Compound, Symmetry, Case, Method, Result, experiment
Ra2BiTaO6, Fm-3m, -, HSE06, computed min. direct gap 3.77 eV; D_calc 9.59 g/cc; formation energy with respect to competing phases 7 meV atom⁻¹, -
Co2Ni, Pnma, "double counting: fixed, kelvin: 600", PBEsol+DMFT at 600 K with a fixed double counting, magnetic-ion contribution to the states at the poorer edge of the DMFT gap (0 if there is no gap or a wide band sets it) 0.0 %, -
BN, P-6m2, -, LDA (VWN), computed energy band gap 4.2 eV, optical gap 6.04 eV (deep-UV cryogenic micro-photoluminescence of the exciton)
K5AuBi2, I4/mcm, -, r²SCAN+rVV10, magnetic moment 0.0 μ_B/atom, -
AuSe2Cl, Cmcm, -, HSE06, computed energy band gap 0.0 eV, -
TiRhIrAl, P4mm, -, MACE-MPA-0 (machine-learned potential), lowest optical-branch frequency at the BZ center (negative for an imaginary mode) 98.22 cm⁻¹, -
RbNaO, Cmcm, -, derived from G₀W₀@HSE06, G0W0 correction to the HSE06 band gap 1.19 eV, -
LaMoO4, P-1, -, r²SCAN, D_calc 6.04 g/cc; formation energy with respect to competing phases 62 meV atom⁻¹; cohesive energy per atom 6.34 eV per atom, -